First-principles data

Q: What does r²SCAN+rVV10 give for Cs2U2PuTe6 (space group C2/m)?
A: The convex hull distance ΔE$_{hull}$ is 8 meV/atom, the atomisation energy per atom is 4.20 eV per atom, the crystal density is 6.09 g/cm^3 and the E$_{form}$ (SOC) is -1.246 eV per atom.

Q: What does DFT (r2SCAN) give for sodium indium oxide (Na$_5$InO$_4$) (space group Pmmn)?
A: The convex hull distance ΔE$_{hull}$ is 6 meV/atom, the atomisation energy per atom is 3.48 eV per atom and the crystal density is 3.21 g/cm^3.

Q: What does DFT (r2SCAN) give for CsNa$_2$Y$_2$(BO$_3$)(PO$_4$)$_2$ (space group Cmcm)?
A: The convex hull distance ΔE$_{hull}$ is 0.0 meV/atom, the atomisation energy per atom is 5.86 eV per atom and the crystal density is 3.64 g/cm^3.

Q: What does DFT (r2SCAN) give for copper gold fluoride (Cu$_3$AuF$_8$) (space group P-1)?
A: The convex hull distance ΔE$_{hull}$ is 63 meV/atom, the atomisation energy per atom is 3.42 eV per atom, the crystal density is 5.58 g/cm^3 and the E$_{form}$ (SOC) is -1.579 eV per atom.

Q: What does DFT (r2SCAN) give for palladium aluminum fluoride (PdAlF$_6$) (space group P-1)?
A: The convex hull distance ΔE$_{hull}$ is 74 meV/atom, the atomisation energy per atom is 4.22 eV per atom and the crystal density is 4.47 g/cm^3.

Task: estimate the DFT (r2SCAN) result for barium mercury fluoride (BaHg$_2$F$_6$) (space group P-31m).
Answer: convex hull distance ΔE$_{hull}$ 75 meV/atom, atomisation energy per atom 3.31 eV per atom, crystal density 6.26 g/cm^3 and E$_{form}$ (SOC) -2.385 eV per atom

Task: estimate the r²SCAN+U+rVV10 result for thallium silver cobalt chloride (TlAgCo$_2$Cl$_6$) (space group C2/c).
Answer: convex hull distance ΔE$_{hull}$ 45 meV/atom, crystal density 4.23 g/cm^3 and E$_{form}$ (SOC) -0.935 eV per atom

Q: What does r²SCAN+rVV10 give for cesium sodium gallium chloride (Cs$_2$NaGaCl$_6$) (space group P-3m1)?
A: The convex hull distance ΔE$_{hull}$ is 21 meV/atom, the atomisation energy per atom is 3.34 eV per atom and the crystal density is 3.36 g/cm^3.

Q: What does r²SCAN+U give for alpha-cobalt sulfate?
A: The convex hull distance ΔE$_{hull}$ is 0.0 meV/atom and the crystal density is 3.84 g/cm^3.
In the lab, it shows a density of 3.86 g/cm³ (α, 298 K, crystallographic).

Task: estimate the DFT (r2SCAN) result for LiTaO3 (space group R-3c).
Answer: convex hull distance ΔE$_{hull}$ 17 meV/atom, atomisation energy per atom 6.54 eV per atom, crystal density 7.39 g/cm^3 and E$_{form}$ (SOC) -2.926 eV per atom
In experiments on LiTaO3 (rhombohedral, R3c), the formation enthalpy is -1416 kJ/mol (powder, 298 K, oxide melt solution calorimetry with thermochemical cycle). In experiments on LiTaO3 (trigonal, R3c), the density is 7.45 g/cm³ (single crystal, 298 K).

Q: What does r²SCAN+rVV10 give for sodium thallium zirconium chloride (NaTlZrCl$_6$) (space group P-31c)?
A: The convex hull distance ΔE$_{hull}$ is 32 meV/atom, the atomisation energy per atom is 3.90 eV per atom, the crystal density is 3.32 g/cm^3 and the E$_{form}$ (SOC) is -1.949 eV per atom.

Task: estimate the r²SCAN+U result for lithium nickel cobalt oxide (Li$_3$Ni$_2$Co$_2$O$_8$) (space group P-1).
Answer: convex hull distance ΔE$_{hull}$ 63 meV/atom and crystal density 4.80 g/cm^3